Entropy at 300 K, by material and method

BaB6 (Pm-3m): calculated: GGA-PBE 81.27 J/(K mol BaB6); GGA-PBEsol 80.01 J/(K mol BaB6); PET-OMAD-S (machine-learned potential) 76.02 J/(K mol BaB6) | expt.: 24.52 cal/(mol K) (standard entropy, 298 K)
B2 CoAl (Pm-3m): calculated: r²SCAN 40.1 J/(K mol CoAl); GGA-PBE 43.9 J/(K mol CoAl); LDA 41.1 J/(K mol CoAl) | expt.: 54.4 J/(mol K) (standard entropy, cubic, 298 K)
rhombohedral Al4C3 (R-3m): calculated: PET-OMAD-S (machine-learned potential) 91.7 J/(K mol Al4C3); GGA-PBEsol 88.76 J/(K mol Al4C3) | expt.: 21.26 cal/(mol K) (standard entropy, 298 K); 89 J/(mol K) (standard entropy, 298 K)
C15 CaAl2 (Fd-3m): calculated: PET-OMAD-S (machine-learned potential) 88.2 J/(K mol CaAl2); GGA-PBEsol 85.26 J/(K mol CaAl2) | expt.: 85.4 J/(mol K) (standard entropy, 298 K)
alpha-cristobalite SiO2: calculated: GGA-PBEsol 47.25 J/(K mol SiO2) | expt.: 43.4 J/(mol K) (standard entropy, α-cristobalite, 298 K); 10.2 cal/(mol K) (standard entropy, α cristobalite, 298 K)
hexagonal VSi2: calculated: PET-OMAD-S (machine-learned potential) 56.4 J/(K mol VSi2); GGA-PBEsol 55.83 J/(K mol VSi2) | expt.: 14 cal/(mol K) (standard entropy, 298 K)
β-Ag2Se: calculated: PET-OMAD-S (machine-learned potential) 142.6 J/(K mol Ag2Se); GGA-PBEsol 142.7 J/(K mol Ag2Se); r²SCAN 148.4 J/(K mol Ag2Se) | expt.: 154.6 J/(mol K) (standard entropy, α (naumannite), solid-state EMF cell); 150.71 J/(mol K) (standard entropy, 298 K); 150.3 J/(mol K) (standard entropy, 298 K); 150 J/(mol K) (standard entropy, 298.15 K, EMF of solid-state galvanic cells)
CdO (Fm-3m): calculated: r²SCAN 55.28 J/(K mol CdO); GGA-PBE 58.94 J/(K mol CdO); GGA-PBEsol 57.04 J/(K mol CdO) | expt.: 54.8 J/(mol K) (standard entropy, monteponite, 298.15 K); 55 J/(mol K) (standard entropy, 298 K); 54.85 J/(mol K) (standard entropy, 298 K)
rock-salt BaS: calculated: GGA-PBE 80.84 J/(K mol BaS); GGA-PBEsol 78.84 J/(K mol BaS); LDA 77.24 J/(K mol BaS) | expt.: 78.2 J/(mol K) (standard entropy, 298.15 K, evaluated compilation); 78 J/(mol K) (standard entropy, 298 K); 78.24 J/(mol K) (standard entropy, 298 K)
cubic BAs: calculated: GGA-PBEsol 31.54 J/(K mol BAs); GGA-PBE 31.9 J/(K mol BAs); LDA 31 J/(K mol BAs) | expt.: 31.5 J/(mol K) (standard entropy, 298 K)
rock-salt VC (Fm-3m): calculated: PET-OMAD-S (machine-learned potential) 32.56 J/(K mol VC); r²SCAN 28.82 J/(K mol VC); GGA-PBEsol 27.96 J/(K mol VC) | expt.: 27.6 J/(mol K) (standard entropy, 298 K); 6.77 cal/(mol K) (standard entropy, 298 K); 28.298 J/(mol K) (standard entropy, 298 K)
CrB (Cmcm): calculated: PET-OMAD-S (machine-learned potential) 26.44 J/(K mol CrB); r²SCAN 25.94 J/(K mol CrB); GGA-PBEsol 26.36 J/(K mol CrB) | expt.: 24.1 J/(mol K) (standard entropy, 298 K)